compound	space group	case	experimental value	method	remark	result
AlNiF6	R-3	on the lattice of CrNiF6	-	r²SCAN	-	lowest optical phonon at the zone centre (negative if imaginary) 130.8 cm⁻¹
Ge3Si5C8	P3m1	-	-	r²SCAN	doubtful	lattice thermal conductivity along the c axis at 300 K 95.43 W/(m K)
HfZrTiS3Se3	Cm	-	-	HSE06+D3(BJ)	-	onset of strong absorption (10 per μm) 1.692 eV; reflectance at 589 nm 39.23 %; refractive index at 589 nm 4.136; extinction coefficient at 589 nm 0.919; refractive index at 193 nm 2.199; extinction coefficient at 193 nm 1.736
Tl3Y3TiS8	R-3m	-	-	r2SCAN+rVV10	-	mean Bader basin volume (Tl) 29.8 Å³; mean Bader basin volume (Y) 14.3 Å³; mean Bader basin volume (Ti) 9.3 Å³; mean Bader basin volume (S) 29.7 Å³
Ba3MgSb2O9	P63/mmc	antimony vacancy defect, in the growth that favours it most	-	r2SCAN with HSE06 band edges	-	formation energy with Fermi level in mid gap 3.66 eV
hexagonal barium aluminum oxide	P63	-	-	r²SCAN	-	electron Frohlich coupling 3.40; electron polaron binding 151 meV; electron polaron mass 0.96 m_e; hole Frohlich coupling 13.4; mean longitudinal polar phonon 42 meV
(100) Ag2HgSiSe4 surface	I-42m	14.6 Å film	-	HSE	-	computed smallest direct gap 1.165 eV
ZnCN2	I-42d	-	band gap = 4.32 eV (indirect gap)	HSE	-	computed band gap 4.9 eV